{"compound": "GaAl3As2Sb2", "space_group": "P-4m2, No. 115", "method": "SCAN+rVV10", "hole eff. mass (directional harmonic avg.) [m₀]": 0.180}
{"compound": "Sr2LaPaO6", "space_group": "P21/c", "method": "DFT-r2SCAN", "m_h at 2° to [100] [m₀]": 2.0, "effective mass of holes in the b direction [m₀]": 2.2, "hole effective mass m_h* at 2° from the (001) normal [m₀]": 6.9}
{"compound": "Co4Si", "space_group": "I4/m, No. 87", "method": "r2SCAN + SOC", "magnetic polarization J (spin only) [T]": 1.38}
{"compound": "TaP", "space_group": "I41md, No. 109", "experiment": "bulk modulus 225 GPa (synchrotron XRD in a diamond anvil cell)", "method": "DFT-r2SCAN", "bulk modulus B_0 [GPa]": 215}
{"compound": "MgO", "space_group": "Fm-3m, No. 225", "system": "V_Mg-V_Mg pair", "method": "PBE0", "E_b (V_Mg′ + V_Mg′ → (V_Mg–V_Mg)′′, energy cost of separating the pair) [eV]": 0.58, "E_b (V_Mg′′ + V_Mg′ → (V_Mg–V_Mg)′′′, energy cost of separating the pair) [eV]": -0.40}
{"compound": "Sr3Pd7B2", "space_group": "R-3m", "method": "DFT-r2SCAN", "bare conduction-electron plasma energy E_p [eV]": 2.76, "minimum Drude plasma frequency over polarization directions [eV]": 2.22, "lowest plasmon energy [eV]": 21.25, "solar absorptance α_s (opaque) [%]": 44, "visible light transmittance of a 10 nm film [%]": 29, "energy width ΔE of the hyperbolic window [eV]": 0.00}
{"compound": "Lu2AlSi2", "space_group": "Immm, No. 71", "method": "DFT-r2SCAN", "bulk modulus B_0 [GPa]": 100}
{"compound": "Zr2CoSi2", "space_group": "C2/m, No. 12", "system": "-3% [100] uniaxial strain", "method": "DFT-r2SCAN", "maximum first-shell Si–neighbour separation r_max [Å]": 2.845, "average lateral strain [%]": 0.858}
{"compound": "KBaPdH3", "space_group": "P63/mmc, No. 194", "method": "DFT-r2SCAN", "hull distance [meV atom⁻¹]": 50, "energy of cohesion [eV atom⁻¹]": 2.78, "density [g/cm^3]": 4.27}
{"compound": "CaV3O7", "space_group": "Pnma", "method": "r2SCAN+U", "Θ_CW [K]": 16}
{"compound": "ScBiV2O8", "space_group": "I-4m2", "method": "DFT-PBEsol", "average electron effective mass [m₀]": 1.30}
{"compound": "BaLa2F8", "space_group": "C2/m, No. 12", "method": "DFT-r2SCAN", "electron density-of-states effective mass [m₀]": 44, "effective density of states in the conduction band at room temperature [cm^-3]": 7.2e+21, "E_CB2 − E_CB1 [eV]": 0.00, "hole eff. mass [m₀]": 6.6, "m*_DOS,h [m₀]": 6.4, "300 K effective density of valence-band states N_V [cm^-3]": 4.1e+20}
{"compound": "Sr2Ni4ZnGe3", "space_group": "P-4m2", "method": "DFT-r2SCAN", "C_abs/V of a small sphere in water (400–700 nm) [μm²/μm³]": 28, "C_abs/V of a small sphere in water (700–1350 nm) [μm²/μm³]": 6.2}
{"compound": "Ba3SnTeS4", "space_group": "Cmcm", "system": "electrons", "method": "HSE06 + SOC", "maximum power factor divided by relaxation time at room temperature [×10¹⁰ W/(m K² s)]": 5.0, "maximum power factor divided by relaxation time at 600 K [×10¹⁰ W/(m K² s)]": 12, "maximum power factor divided by relaxation time at 900 K [×10¹⁰ W/(m K² s)]": 21}
{"compound": "Sr24Hf5SnO36(11-20) surface", "space_group": "P-3, No. 147", "method": "DFT-r2SCAN", "surface ionization potential [eV]": 4.08}
{"compound": "Ba5Sb2O2", "space_group": "Cc, No. 9", "method": "r2SCAN+rVV10", "bulk modulus B_0 [GPa]": 37}
{"compound": "UAg2Si2", "space_group": "P4/nmm", "method": "DFT-HSE06", "N(E) within ~0.2 eV of E_F [states/eV per atom]": 0.369, "spin polarisation near the Fermi level [%]": 21.63, "largest on-site spin moment [μB]": 2.635}
{"compound": "γ-Cu3Sn", "method": "DFT-r2SCAN", "minimum Cu–Cu interatomic distance [Å]": 2.63, "Cu–Sn nearest-neighbor distance [Å]": 2.63}
{"compound": "(NH4)2NaFeF6", "space_group": "Fm-3m", "method": "DFT-HSE06", "clamped-ion dielectric permittivity ε(∞)": 2.13, "n": 1.46, "birefringence Δn": 0.000, "below-bandgap Fresnel reflectance": 0.035, "electronic polarizability α_e [Å³ per formula unit]": 10.1}
{"compound": "CaLaFeWO6", "space_group": "P1, No. 1", "method": "r2SCAN+U", "300 K effective density of valence-band states N_V [cm^-3]": 2e+20, "ΔE to next VB (same spin) [eV]": 0.58, "separation of the valence-band edges of the two spin channels [eV]": 0.06}
{"compound": "Cd2ZnSe2Te", "space_group": "I-4m2", "method": "DFT (LDA)", "volume [Å3/atom]": 26.8}
{"compound": "Zr2Ni2GaBi", "space_group": "I-42d, No. 122", "method": "DFT-r2SCAN", "hull distance [meV atom⁻¹]": 0.0, "energy of cohesion [eV atom⁻¹]": 4.92, "density [g/cm^3]": 8.61, "spin-orbit-corrected formation energy per atom [eV atom⁻¹]": -0.601}
{"compound": "FeIn2Se4", "space_group": "I-42m", "system": "at 300 K", "method": "r2SCAN+rVV10", "median mean free path of heat-carrying phonons [nm]": 70, "median phonon group velocity (heat-carrying modes) [km s⁻¹]": 1.7, "thermal-conductivity-weighted median phonon lifetime [ps]": 36}
{"compound": "CaFeSi4O10", "space_group": "P4/ncc, No. 130", "method": "r2SCAN+U", "hull distance [meV atom⁻¹]": 15, "density [g/cm^3]": 2.95}